First-principles data

When ZrNbN2 (R-3m) is calculated with DFT (r2SCAN), the density is 7.75 g/cm³, the energy above competing phases is 108 meV/atom, the cohesive energy is 6.95 eV/atom and the states at Fermi level is 0.35 per eV per atom. When monoclinic MoO₆PaPb₂ (C2/m) is calculated with r²SCAN+U, the distance to the next valence band of its spin is 0.18 eV. We ran r²SCAN+rVV10 on SBr3Cl (Pmn21) and found that its formation energy is -0.10 eV per atom. When monoclinic LiNi₂O₁₀P₃ (P2₁/m) (at T = 300 K) is calculated with r²SCAN+U, the lattice thermal conductivity within one 100 nm grain (a) is 3.8 W/(m K), the lattice thermal conductivity within one 100 nm grain (b) is 3.2 W/(m K) and the lattice thermal conductivity within one 100 nm grain (c) is 4.2 W/(m K). When monoclinic Br₆CrCs₃ (P2₁/c) is calculated with r²SCAN+U+rVV10, the distance to the next valence band of its spin is 0.00 eV. We ran r²SCAN, static, by perturbation theory on monoclinic BeHg₂Te₃ (Cc) and found that its powder-averaged static d is 163.14 pm/V and its largest static d for like polarisations is 243.54 pm/V. When trigonal IO₆RbRh (P312) is calculated with DFT (r2SCAN), the energy above hull is 52 meV/atom, the cohesive energy is 3.55 eV/atom, the density is 4.61 g/cm³ and the formation energy with spin-orbit coupling is -0.821 eV/atom. We ran r²SCAN+rVV10 on monoclinic HgKPS₄ (P2₁/m) and found that its electrons per atom (filled shells, K 3p) is 6.0, its band centre from the valence band top (filled shells, K 3p) is -13.23 eV, its electrons per atom (filled shells, Hg 5d) is 9.9, its band centre from the valence band top (filled shells, Hg 5d) is -6.27 eV, its electrons per atom (filled shells, P 3p) is 2.8 and its electrons per atom (filled shells, S 3p) is 4.7. We ran DFT (r2SCAN) on monoclinic AgAsO₂ (C2) (remark: signs depend on the cell's orientation) and found that its electrons' part of the Pockels coefficient (r12) is -0.50 pm/V, its electrons' part of the Pockels coefficient (r52) is -0.23 pm/V, its electrons' part of the Pockels coefficient (r43) is -0.40 pm/V, its electrons' part of the Pockels coefficient (r22) is -0.32 pm/V, its electrons' part of the Pockels coefficient (r61) is -0.55 pm/V and its electrons' part of the Pockels coefficient (r63) is -0.26 pm/V. We ran DFT (r2SCAN) on tetragonal CoNi₁₂Rh₃ (P4/mmm) and found that its magnetic moment is 0.91 μB per atom. We ran DFT-PBEsol on cubic Cl₆K₂Si (Fm3̄m) and found that its lowest optical phonon at the zone centre (negative if imaginary) is 21.59 cm⁻¹, its mean electronic relative permittivity is 2.897, its long-wavelength refractive index (mean over directions) is 1.702 and its birefringence (extraordinary less ordinary index) is 0.000. We ran a model fitted to full electron-phonon transport (PBEsol, on bands fitted to HSE06's, with spin-orbit coupling) on trigonal Br₄Cl₃Nb₃S (P3m1) (carriers: electrons) and found that its best power factor with electrons, as a mean over directions, by a model fitted to full matrix elements is 3.3 μW/(cm K²). We ran DFT (r2SCAN) on tetragonal yttrium fluoroselenide (P4/nmm) and found that its distance to the next valence band is 0.00 eV. When the 193Ir Mössbauer spectrum of MnRhIr2 (I4/mmm) is calculated with DFT (r2SCAN), the isomer shift against Ir metal (Ir) is 0.60 mm/s. When hexagonal C₂GeNNb₄ (P6̄m2) is calculated with DFT (r2SCAN), the unscreened plasma energy of free electrons is 5.17 eV, the least unscreened plasma energy over polarisations is 3.63 eV, the lowest plasmon is 22.32 eV, the sunlight absorbed by an opaque piece is 40 %, the daylight through a 10 nm film is 24 % and the width of hyperbolic range is 0.00 eV. When ML GaTe contacted by Al(111) is calculated with r²SCAN+rVV10, the unrelaxed work of separation is 0.328 J/m², the spacing is 3.365 Å and the work function of the contact is 4.106 eV. We ran r²SCAN+SOC on cubic Co₃Hf (Pm3̄m) (cell parameters taken from HfIr₃) and found that its calculated band gap is 0.00 eV. When hexagonal In₃Y (P6₃/mmc) is calculated with rVV10 (remark: doubtful), the density of states within about 0.2 eV of the Fermi level is 0.447 states/eV per atom. When conduction-band electrons in rhombohedral Ag₂O₆TeTi (R3) is calculated with HSE06+SOC, the Seebeck coefficient at 300 K (doping 1e+18 per cm³) is -408 μV/K, the Seebeck coefficient at 300 K (doping 1e+19 per cm³) is -218 μV/K, the Seebeck coefficient at 300 K (doping 1e+20 per cm³) is -77 μV/K and the Seebeck coefficient at 300 K (doping 1e+21 per cm³) is -23 μV/K. When tetragonal Cu₂TaZn₃ (P4/mmm) is calculated with DFT (r2SCAN), the permittivity at 633 nm (ε1) is -3.2 and the permittivity at 633 nm (ε2) is 14. When 2H-tantalum diselenide is calculated with rev-vdW-DF2, the density of states within about 0.2 eV of the Fermi level is 0.836 states/eV per atom. We ran r²SCAN+U on trigonal AsCoO₆Sb (P3̄1c) and found that its bulk modulus is 155 GPa. We ran DFT (r2SCAN) on rhombohedral ordered Ga₀.₅Al₁.₅O₃ (R3̄) (at T = 600 K) and found that its median free path (heat carriers) is 33 nm, its median speed (heat carriers) is 5.3 km/s and its median lifetime (heat carriers) is 4.9 ps. When Cs2PuCl6 (P-3m1) (+0.8% biaxial strain in the (11-20) plane) is calculated with DFT-PBEsol, the volume is 31.9 Å³ per atom. In experiments on unstrained Cs2PuCl6 (P-3m1), the volume is 32.26 Å³/atom (diffraction).